Calculations on LaGaN2 (space group I-42d) with r2SCAN meta-GGA yield a calculated band gap E_g of 2.32 eV.
Calculations on antiperovskite Sc3InC (space group Pm-3m) with WC yield a calculated band gap E_g of 0.00 eV.
With HSE06+D3, we obtain for monoclinic zinc phosphorus triselenide (Zn₂P₂Se₆) (space group #12) a calculated band gap E_g of 2.30 eV.
Calculations on cubic sodium palladium hydride (Na₂PdH₆) (space group #225) with HSE06 hybrid DFT yield a calculated band gap E_g of 3.78 eV.
With GLLB-SC, we obtain for trigonal gallium aluminum nitride (GaAlN₂) (space group #156) a calculated band gap E_g of 4.57 eV.
With HSE06 hybrid DFT, we obtain for tetragonal magnesium lanthanum yttrium oxide (MgLaYO₄) (space group #107) a calculated band gap E_g of 4.22 eV.
In the lab, WTe2 (1T' monolayer, Pmn21) shows a band gap of 0.06 eV (monolayer, film, ARPES). Calculations on orthorhombic tungsten telluride (WTe₂) (space group #62) with HSE06 hybrid DFT yield a calculated band gap E_g of 0.00 eV.
Calculations on monoclinic calcium phosphide (CaP₄) (space group #14) with r2SCAN meta-GGA yield a calculated band gap E_g of 0.59 eV.
Calculations on tetragonal intermetallic SmIrIn₅ (space group #123) with r2SCAN meta-GGA (remark: 4f levels left out) yield a calculated band gap E_g of 0.00 eV.
Measurements on CaTe (Fm-3m) at ambient pressure find an optical gap of 4.1 eV. With DFT-LDA, we obtain for rocksalt calcium monotelluride (space group #225) (under 4 GPa) a calculated band gap E_g of 1.01 eV.
Calculations on KZn2ScS4 (space group P-3m1) with HSE06 hybrid DFT yield a calculated band gap E_g of 2.73 eV.
Calculations on triclinic Hg₆Ge₃S₁₁ (space group #1) with r2SCAN meta-GGA yield a calculated band gap E_g of 1.14 eV.
With B3LYP, we obtain for 2H-germanium carbide (biaxially strained by +2% in the (0001) plane) a calculated band gap E_g of 3.80 eV.
Calculations on trigonal calcium tin nitride (CaSn₂N₂) (space group #164) with DD-RSH-CAM with spin-orbit coupling yield a calculated band gap E_g of 2.16 eV.
With PBE+SOC, we obtain for Na2O (space group Fm-3m) a calculated band gap E_g of 1.98 eV.
Calculations on HfZr2TiO8 (space group Amm2) with r2SCAN meta-GGA yield a calculated band gap E_g of 3.14 eV.
In the lab, OsSi (P213) shows a band gap of 0.34 eV (direct). With GW (G0W0 from PBE), we obtain for FeSi-type OsSi (space group P213) a calculated band gap E_g of 0.84 eV.
Calculations on trigonal niobium titanium carbide (Nb₂TiC₃) (space group #164) with DFT (PBE) yield a calculated band gap E_g of 0.00 eV.
In the lab, unstrained BN (cubic, F-43m) shows a band gap of 6.4 eV. Calculations on cubic boron nitride (BN) (space group #216) (uniaxially strained by +1.2% along [001]) with DFT (PBEsol) yield a calculated band gap E_g of 4.16 eV.
Experiment gives unstrained ZnS (4H, P63mc) a band gap of 3.85 eV. With DFT (PBEsol), we obtain for 4H-zinc(II) sulfide (space group #186) (under biaxial strain of +3% in the (0001) plane, other dimensions fixed) a calculated band gap E_g of 1.74 eV.
Calculations on Ho2HgO4 (space group C2/m) with HSE06 hybrid DFT (remark: 4f levels left out) yield a calculated band gap E_g of 3.76 eV.
With HSE06 hybrid DFT, we obtain for monoclinic BaHg(CO₃)₂ (space group #14) a calculated band gap E_g of 4.82 eV.
With HSE06@PBE, we obtain for cubic aurous sulfide (Au₂S) (space group #224) (biaxially strained by +2% in the (001) plane) a calculated band gap E_g of 2.38 eV.
As measured, AgSbO3 (R-3) has an optical gap of 2.5 eV (at room temperature, by spectroscopic ellipsometry, on a pressed pellet). With vdW-DF-cx, we obtain for ilmenite silver metaantimonate (space group #148) a calculated band gap E_g of 0.00 eV.